Computed values

When hexagonal La₅Al₅Sn (P-6m2, no. 187) is calculated with DFT-r2SCAN, the L* value is 80, the a* is 1, the yellowness (b*) is 0.00 and the CIELAB chroma is 1.

We ran r2SCAN+rVV10 on TiSi₂ (001) [Fddd]/CaO (100) and found that its shortest nearest-neighbor distance across the interface is 2.01 angstrom and its interfacial dipole is 2.38 eV.

We ran DFT-PBEsol on monoclinic TeO₂ (C2, no. 5) (biaxially strained by -1.5% in the (100) plane) (remark: doubtful: it relaxed to a cell whose proportions differ from the given one's by over 8%) and found that its lowest zone-centre optic mode frequency (negative when imaginary) is 109.2 cm⁻¹, its mean clamped-ion dielectric constant is 5.431 and its n_avg (long-wavelength limit, mean over directions) is 2.330. Experiment gives unstrained TeO2 (alpha, tetragonal paratellurite, P41212) an electronic permittivity of 5.38 (single crystal, along c, 300 K, FT-IR reflectance). Experiment gives unstrained TeO2 (phase not stated) a refractive index of 2.26 (at 633 nm, circularly polarised light).

When orthorhombic InAl₄Te₇ (Pmn2₁, no. 31) is calculated with DFT-HSE06, the calculated band gap is 0.53 eV.